Simulation summary

monoclinic FeAsO<sub>4</sub> [P2<sub>1</sub>/c] by r²SCAN+U → formation enthalpy -1.54 eV atom⁻¹ [measured: formation enthalpy -899 kJ/mol, or -1.553 eV/atom (298.15 K, calorimetry)]
PbGaHf<sub>4</sub> [I422] by TM → formation enthalpy -0.25 eV atom⁻¹
Pd<sub>3</sub>Hf [Pm-3m] by DFT-PBEsol → formation enthalpy -0.89 eV atom⁻¹ [measured: Pd3Hf (P63/mmc): formation enthalpy -354 kJ/mol (powder, direct synthesis calorimetry)]
Zr5ZnAl4 [P4/mmm] by DFT-r2SCAN → formation enthalpy -0.44 eV atom⁻¹
AgHg2Ga [R3m] by DFT (LDA) → formation enthalpy 0.03 eV atom⁻¹
In<sub>8</sub>Bi<sub>2</sub>NiCu [I4/mmm] by optPBE-vdW → formation enthalpy 0.02 eV atom⁻¹
RuCu<sub>3</sub>Ni<sub>2</sub>Pt<sub>2</sub> [I4mm] by DFT-r2SCAN (remark: doubtful) → formation enthalpy 0.09 eV atom⁻¹
C<sub>6</sub>H<sub>8</sub>Ag<sub>5</sub>N<sub>3</sub>O<sub>11</sub>S<sub>2</sub> [C2/m] by r²SCAN+rVV10 → formation enthalpy -0.48 eV atom⁻¹
AgNi<sub>4</sub>Se<sub>8</sub> [F-43m] by DFT-HSE06 (remark: doubtful: the cells may be in different spin or electronic states, so their differences needn't come from the stated change) → formation enthalpy -0.26 eV atom⁻¹
HfTiMoCo [P4mm] by DFT-r2SCAN (remark: doubtful: it includes the strain energy of another functional's geometry) → formation enthalpy -0.18 eV atom⁻¹
ZnHgTe<sub>2</sub> [P-4m2] by WC (remark: doubtful: it includes the strain energy of another functional's geometry) → formation enthalpy -0.26 eV atom⁻¹
TiSCl [Pmmn] by r²SCAN+D4 → formation enthalpy -1.79 eV atom⁻¹
BaLaAu2Sn2 [P-3m1] by DFT-HSE06 (remark: doubtful: it includes the strain energy of another functional's geometry) → formation enthalpy -0.84 eV atom⁻¹
GaCoRe<sub>2</sub>Ge<sub>4</sub> [Pnn2] by DFT-PBEsol → formation enthalpy -0.12 eV atom⁻¹
AlCdSiN<sub>3</sub> [P2<sub>1</sub>] by vdW-DF-cx (remark: doubtful: it includes the strain energy of another functional's geometry) → formation enthalpy -0.99 eV atom⁻¹
MoW<sub>2</sub>Te<sub>2</sub>Se<sub>4</sub> [P3m1] by r²SCAN+rVV10 → formation enthalpy -0.47 eV atom⁻¹